Calculated properties

According to r2SCAN, from the optical spectrum, Mg₅Cd₂Ga (I4/mcm) has a conduction-electron plasma energy of 5.84 eV.
At the HSE06 with spin-orbit coupling where it matters, averaged at 300 K, over all directions level, BeP2 (C2/c) shows an average hole effective mass (HSE06) of 0.43 mₑ.
At the MACE-MPA-0 (machine-learned potential) level, Nᵢ× in Fe₂GaSi (P4/mmm) (32-site supercell, all Δμ = 0 relative to the elemental phases) shows a ΔE_f of 1.28 eV.
At the r2SCAN level, Ni₅PdPt₆ (Immm) shows a formation energy per atom of -0.11 eV/atom.
According to PBE+D3, Hg3AsS4Br (P63mc) has a formation energy per atom of -0.23 eV/atom.
According to r2SCAN, Sr₅Ta₄O₁₅ (P3̄c1) has an incompressibility of 138 GPa.
At the r2SCAN+rVV10 level, Ba₂SrBi₂ (Cmc2₁) shows an average frequency weighted by the Ba partial VDOS of 68 cm⁻¹, an average frequency weighted by the Sr partial VDOS of 111 cm⁻¹ and an average frequency weighted by the Bi partial VDOS of 62 cm⁻¹.
According to r2SCAN+rVV10, YPSe₃S (P1̄) has an average volume per atom of 25.8 Å^3/atom.
According to r2SCAN, YTiAs₂ (R3̄m) has an unscreened Drude plasma frequency ħω_p of 2.52 eV, a minimum unscreened plasma energy over polarizations of 2.37 eV, an energy of the lowest plasmon mode of 17.45 eV, a fraction of incident sunlight absorbed by an opaque specimen of 55 %, a light transmittance τ_v of a 10 nm layer of 31 % and a spectral extent of optical hyperbolicity of 0.00 eV.
According to r2SCAN, Mg₄RhPtIn₂ (P6̄m2) has a reflection dip wavelength λ_dip of 390 nm and a reflectance at the dip of 41 %.
At the r2SCAN+U+rVV10 level, FrMoCl₆ (C2/c) shows an average volume per atom of 28.4 Å^3/atom.
According to r2SCAN, Ca₂AgSn (P4/mmm) has an EFG tensor eigenvalue V_zz for Ca of -1.16 ×10²¹ V/m², a Ca quadrupolar asymmetry parameter η_Q of 0.35, an absolute value of eQV_zz/h at the calcium nucleus of 1.14 MHz, a highest-frequency Ca NQR line of 0.241 MHz, an EFG tensor eigenvalue V_zz for Ag of -4.06 ×10²¹ V/m² and an Ag quadrupolar asymmetry parameter η_Q of 0.00.
At the r2SCAN+U ΔSCF level, Li₂Sr₃Al₂ON₄ (P2₁/c) (site: Sr1) shows a Stokes shift of the Ce³⁺ emission of 0.30 eV.
According to r2SCAN, Pd₆Au₂In (C2/m) has an absorption cross section per unit volume of a small sphere in water from 400 to 700 nm of 19 μm²/μm³ and an absorption cross section per unit volume of a small sphere in water from 700 to 1350 nm of 4.1 μm²/μm³.
At the r2SCAN level, W₂Fe₅AlB₂ (P4/mbm) shows a DOS at E_F with SOC of 0.34 per eV per atom and a cohesive energy per atom with spin-orbit coupling (SOC) of 5.55 eV/atom.
According to r2SCAN, Sc2Cr4Fe3C3 (C2/c) has a number of electrons in occupied 2p states per C atom of 3.2 and an occupied C 2p band centre relative to E_F of -4.42 eV.
At the HSE06 level, Ba₂GeSb₂ (P2₁/c) shows a theoretical minimum vertical gap between the valence and conduction bands of 0.92 eV, a theoretical SOC-corrected band gap of 0.65 eV and a theoretical spin-orbit-corrected direct band-gap energy of 0.88 eV.
At the r2SCAN+rVV10 level, non-crystalline AsSe (atomic ratio As:Se = 14:86) (remark: a learned potential made the glass; this method failed its lab check; its conductivities tend to be low) shows a vibrational thermal conductivity at 600 K in the Allen–Feldman model of 0.135 W m-1 K-1.
According to PET-OMAD-S (machine-learned potential), CuGaSe₂ (P4̄m2) has an incompressibility of 67 GPa. Experiment gives CuGaSe2 (chalcopyrite, I-42d) a bulk modulus of 71 GPa.
According to r2SCAN+rVV10, BS (P3̄m1) has an incompressibility of 58 GPa. In the lab, BS (rhombohedral r-BS, R-3m) shows a bulk modulus of 42.2 GPa (powder, 300 K, synchrotron X-ray diffraction in diamond anvil cell).
At the r2SCAN+rVV10 level, CsNaTiSe₃ (Cmcm) shows a distance to the convex hull of 11 meV/atom, an atomisation energy per atom of 3.91 eV/atom and a D_calc of 4.09 g/cm³.
At the r2SCAN+rVV10 shifted to the HSE06 gap level, SOF₂ (P2₁/c) shows a refractive index n_b at 589 nm of 1.51, a principal refractive index at 589 nm (6° from a) of 1.56 and a n(589 nm) nearly ⊥ ab of 1.58.
At the r2SCAN+rVV10 level, Ba₆TeSe₅ (C2/m) shows an average volume per atom of 37.2 Å^3/atom.
According to r2SCAN+U, CsCrMoF6 (C2/c) has a distance to the convex hull of 96 meV/atom and a D_calc of 3.68 g/cm³.